Calculations on ZrSnNi₄ [F4̄3m, No. 216] (at 2.5 GPa) with hybrid DFT (HSE06) yield a computed band gap of 0.00 eV.
With hybrid DFT (HSE06), we obtain for RbCoRuF₆ [P1̄, No. 2] a computed band gap of 2.53 eV.
Calculations on CaScPd₂As₂ [P3̄m1, No. 164] (on the lattice of CaLaPd2As2) with DFT (PBEsol) yield a computed band gap of 0.00 eV.
With r2SCAN+rVV10, we obtain for HfMo₂O₆ [P2₁/c, No. 14] a computed band gap of 0.00 eV.
With hybrid DFT (HSE06), we obtain for Ba₃SiO [Pm3̄m, No. 221] a computed band gap of 0.00 eV. As measured, Ba3SiO (orthorhombic inverse perovskite, Pnma) has a band gap of 0.62 eV (ceramic, 300 K, diffuse reflectance).
Calculations on Ti₄CoNiAl₅ [Pm, No. 6] with HISS yield a computed band gap of 0.00 eV.
With hybrid DFT (HSE06), we obtain for indium(II) telluride (InTe) [R3m, No. 160] a computed band gap of 1.02 eV. When InTe (I4/mcm) is measured, the band gap is 0.22 eV (polycrystal, optical absorption).
Calculations on Li₂AgZrF₈ [I4̄, No. 82] with hybrid DFT (HSE06) yield a computed band gap of 2.67 eV.
With DFT (PBEsol), we obtain for diiron silicide (Fe₂Si) [P6̄2m, No. 189] a computed band gap of 0.00 eV.
With DD-r2SCANH with spin-orbit coupling, we obtain for defect chalcopyrite zinc aluminum selenide a computed band gap of 3.75 eV. Experimentally, it has a band gap of 3.5 eV (single crystal, 298 K).
Calculations on Ta₁₁W₅ [Pm, No. 6] with r2SCAN+rVV10 yield a computed band gap of 0.00 eV.
Calculations on Al₅O₃N₃ [Pmm2, No. 25] with GW (G0W0@r2SCAN) yield a computed band gap of 6.27 eV.
With hybrid DFT (HSE06), we obtain for NaCaBiWO₆ [Pna2₁, No. 33] a computed band gap of 4.20 eV.
With DFT (r2SCAN), we obtain for CuP2TeO8 [P21/m] a computed band gap of 1.79 eV.
Calculations on Ti6CON [P42nm] with HSE12s yield a computed band gap of 0.00 eV.
With DD-r2SCANH with spin-orbit coupling, we obtain for Cd4ZnS5 [I-4] a computed band gap of 2.80 eV.
Calculations on Na₂BCl₅ [Cm, No. 8] with hybrid DFT (HSE06) yield a computed band gap of 5.52 eV.
With hybrid DFT (HSE06), we obtain for ordered MnAl₁.₅Ga₁.₅ [C222, No. 21] (-2.4% biaxial strain in the (001) plane) a computed band gap of 0.00 eV.
Calculations on CrRuRh₂ [Pmm2, No. 25] with DFT (r2SCAN) yield a computed band gap of 0.00 eV.
Calculations on Zn₄SbP₃I₄ [Cm, No. 8] with HSE06+D3(BJ) yield a computed band gap of 0.60 eV.
With hybrid DFT (HSE06), we obtain for BFO (BiFeO₃) [Cc, No. 9] a computed band gap of 2.95 eV.
With hybrid DFT (HSE06), we obtain for LiMnAlF₆ [P3̄1c, No. 163] a computed band gap of 6.79 eV.
With rev-vdW-DF2, we obtain for KIn(TeO₃)₂ [Pnma, No. 62] a computed band gap of 2.80 eV.
Calculations on BaIn2Ga2 [I4/mmm] (at 2 GPa) with HSEsol+SOC yield a computed band gap of 0.00 eV.
With DFT (PBEsol), we obtain for LiSrP [P6̄m2, No. 187] (+1.2% biaxial strain in the (11-20) plane) a computed band gap of 0.69 eV.
Calculations on InSb [Cmcm] (+1.5% shear strain between [010] and [100]) with hybrid DFT (HSE06) yield a computed band gap of 0.00 eV. In experiments on unstrained InSb (sphalerite, F-43m), the band gap is 0.18 eV (at Γ).
With r2SCAN0, we obtain for magnesium boronitride (Mg₃BN₃) [P4/mmm, No. 123] (+3% biaxial strain in the (001) plane) a computed band gap of 1.97 eV.
Calculations on calcium thioaluminate (CaAl₂S₄) [P3̄m1, No. 164] with r2SCAN+rVV10 yield a computed band gap of 2.28 eV. Experimentally, CaAl2S4 (Fddd) has a band gap of 4.63 eV (single crystal, 300 K, optical energy gap).
With r2SCAN+rVV10, we obtain for Ag₃₂Sn₇OsSe₃₂ [Cm, No. 8] a computed band gap of 0.15 eV.
With QSGW, we obtain for SrPbTe₂ [P4/mmm, No. 123] (on the lattice of CaPbTe2) a computed band gap of 1.66 eV.
Calculations on wurtzite CdSe [P63mc] (+1.5% uniaxial strain along [11-20], other dimensions held) with hybrid DFT (HSE06) yield a computed band gap of 1.52 eV. Experimentally, unstrained CdSe (hexagonal, P63mc) has a band gap of 1.7 eV.
With SCAN+rVV10, we obtain for NaSrAs [F4̄3m, No. 216] a computed band gap of 1.77 eV.